Computed values

trigonal VInSbF$_{6}$ (P3) by r2SCAN+U+rVV10 => energy per unit area required to peel a layer from the bulk 14.7 meV/Å^2, energy of exfoliation 48 meV atom⁻¹, exfoliation energy E$_{exf}$ with the layer frozen at its bulk geometry 25.5 meV/Å^2, work function difference ΔΦ between the two faces of the monolayer 1.19 eV, single-layer total magnetization 3 μB per formula unit
tetragonal Fe$_{2}$YGeSi (I4mm) by PET-OMat-S (machine-learned potential) => minimum optical phonon frequency ω$_{min}$ at the Γ point (imaginary modes negative) 141.1 cm⁻¹
Ca2Nb2O7 (P21) by r2SCANh => formation enthalpy -3.2 eV atom⁻¹ [observed: formation enthalpy -3346 kJ/mol (298.15 K)]
orthorhombic AgAsS (Pnma) by DFT-r2SCAN => average volume of silver atoms by Bader partitioning 22.6 Å^3, average volume of arsenic atoms by Bader partitioning 22.7 Å^3, average volume of sulfur atoms by Bader partitioning 24.9 Å^3
Te2SO7 (Pmn21), interstitial O by r2SCAN+rVV10 with HSE06 band edges (remark: further charges may be stable) => no-phonon line energy for electron trapping by the defect in charge state 0 2.99 eV
tetragonal NiFeHfSi$_{2}$ (I$\bar{4}$m2), [001] axis strained uniaxially by -0.8% by DFT-PBEsol => theoretical band gap E$_{g}$ 0.0 eV
monoclinic NiCo$_{2}$ (C2/m) by DFT-r2SCAN => Co 3d PDOS at E$_{F}$ (states/eV/Co atom) 0.78, Ni 3d PDOS at E$_{F}$ (states/eV/Ni atom) 0.68
tetragonal ordered ZrIn$_{0.5}$Al$_{0.5}$ (P4/mmm) by DFT-HSE06 (remark: without LO-TO splitting) => highest optical phonon frequency at Γ 304 cm⁻¹